CDy₂N₂O₂ in P3̄m1 by r²SCAN → formation energy from the elements -2.43 eV atom⁻¹
AlN in Fm3̄m by RPA@r2SCAN → formation energy from the elements -1.46 eV atom⁻¹ [lab value: AlN (P63mc): formation enthalpy -318 kJ/mol (298.15 K)]
Cu₃O₈P₂ in P2₁/c by r2SCAN+U → formation energy from the elements -1.74 eV atom⁻¹ [lab value: Cu3O8P2 (P-1): formation enthalpy -2231.4 kJ/mol (298 K)]
Pt₃Rh₃Zr₂ in Pmmm by r²SCAN → formation energy from the elements -0.97 eV atom⁻¹
Fr₄S₅U in I4 by r2SCAN+rVV10 → formation energy from the elements -1.40 eV atom⁻¹
ThRh2Si2 in I4/mmm by r²SCAN → formation energy from the elements -1.14 eV atom⁻¹
AlHTe in Pnma by r2SCAN+rVV10 → formation energy from the elements -0.30 eV atom⁻¹
Ga₁₃Rh₄ in C2/m by r²SCAN → formation energy from the elements -0.37 eV atom⁻¹
IrPZr in Pnma by r²SCAN → formation energy from the elements -1.26 eV atom⁻¹
BiHf₃InMnZr₃ in P6̄, (1,1) superlattice by MACE-MPA-0 (machine-learned potential) (remark: doubtful: it relaxed to a cell whose proportions differ from the given one's by over 8%) → formation energy from the elements -0.18 eV atom⁻¹
CsTe4 in P21/c by r2SCANh → formation energy from the elements -0.49 eV atom⁻¹
Br₈Na₆Sr in Fm3̄m by r²SCAN → formation energy from the elements -1.91 eV atom⁻¹
cubic perovskite Cl₃CsSn by r2SCANh → formation energy from the elements -1.63 eV atom⁻¹
CaO₁₀P₂Sn₂ in Fddd by r²SCAN → formation energy from the elements -2.35 eV atom⁻¹
Bi₂ClITe₂ in P3m1 by r2SCAN+D3(BJ) → formation energy from the elements -0.61 eV atom⁻¹
O₈Si₃Sr₂ in C2/m by r²SCAN → formation energy from the elements -3.02 eV atom⁻¹
Fe₄Hf₅Mo in P4/mmm by r²SCAN → formation energy from the elements -0.08 eV atom⁻¹
double perovskite Ba₂NiO₆W by HSE06, corrected for spin-orbit coupling → formation energy from the elements -2.50 eV atom⁻¹
CuInS₂ in R3m by r²SCAN → formation energy from the elements -0.57 eV atom⁻¹ [lab value: CuInS2 (I-42d): formation enthalpy -222 kJ/mol, or -0.574 eV per atom (from 902 to 1,110 K, by Knudsen-cell mass spectrometry)]
GeSi4C5 in Imm2 by DFT-LDA (remark: doubtful: it includes the strain energy of another functional's geometry) → formation energy from the elements -0.13 eV atom⁻¹
C14H14IN3O2 in P-1 by r2SCAN+rVV10 → formation energy from the elements 0.00 eV atom⁻¹
La₄Lu₂O₉ in P3m1 by rev-vdW-DF2 (remark: doubtful: it includes the strain energy of another functional's geometry) → formation energy from the elements -3.63 eV atom⁻¹
CaO₄W in P2/c by r2SCAN+D3(BJ)-ATM → formation energy from the elements -2.87 eV atom⁻¹ [lab value: CaO4W (I41/a): formation enthalpy -1645.2 kJ/mol, or -2.8418 eV/atom (single crystal, 298 K)]
CoFePt₂ in I4/mmm by r²SCAN → formation energy from the elements -0.29 eV atom⁻¹